Simulation summary

LaCu2 (space group P6/mmm), on the lattice of LaGa2 by DFT-PBEsol → elastic constant C13 23.71 GPa, elastic constant C33 50.58 GPa, elastic constant C44 5.13 GPa, Voigt-Reuss-Hill Poisson ratio ν_VRH 0.430, polycrystalline longitudinal elastic wave velocity vl 2.788 km/s, vt (polycrystal) 0.974 km/s
ordered Mg₀.₅Cd₀.₅Se (space group P3m1, no. 156) by DFT-PBEsol → elastic constant C13 36.19 GPa, elastic constant C33 75.63 GPa, elastic constant C44 12.72 GPa, Voigt-Reuss-Hill Poisson ratio ν_VRH 0.367, polycrystalline longitudinal elastic wave velocity vl 3.918 km/s, vt (polycrystal) 1.794 km/s
TiNbN₂ (space group P-6m2, no. 187) by DFT-PBEsol → elastic constant C13 116.9 GPa, elastic constant C33 791.3 GPa, elastic constant C44 147.1 GPa, isotropically averaged Drude plasma energy 3.485 eV, free-carrier plasma energy in the ab plane 3.813 eV, bare c-axis plasma frequency ωp,c 2.710 eV; vs observed: Ti0.5Nb0.5N (alloy, Fm-3m): plasma energy 8.67 eV (film, ellipsometry), plasma energy 8.57 eV (film, ellipsometry)
wurtzite aluminium arsenide (space group P6₃mc, no. 186) by DFT-PBEsol → elastic constant C13 36.43 GPa, elastic constant C33 146.8 GPa, elastic constant C44 30.99 GPa, Voigt-Reuss-Hill Poisson ratio ν_VRH 0.276, calculated Vickers hardness (empirical relation) 5.736 GPa, polycrystalline longitudinal elastic wave velocity vl 5.770 km/s; vs observed: AlAs (F-43m): Poisson's ratio 0.27, longitudinal speed of sound 5.7 km/s (approximate, derived from GaAs/AlAs superlattice line frequencies with elastic model, along growth axis, Raman folded acoustic phonons); AlAs (sphalerite, F-43m): microindentation hardness 5 GPa (50 g load)
HfNbC₂ (space group P-3m1, no. 164) by DFT-PBEsol → elastic constant C13 112.7 GPa, elastic constant C33 651.9 GPa, elastic constant C44 112.9 GPa, isotropically averaged Drude plasma energy 4.637 eV, free-carrier plasma energy in the ab plane 4.854 eV, bare c-axis plasma frequency ωp,c 4.170 eV
AgCuTi (space group P3m1) by DFT-PBEsol → elastic constant C13 95.72 GPa, elastic constant C33 215.0 GPa, elastic constant C44 40.57 GPa, isotropically averaged Drude plasma energy 4.808 eV, free-carrier plasma energy in the ab plane 5.287 eV, bare c-axis plasma frequency ωp,c 3.668 eV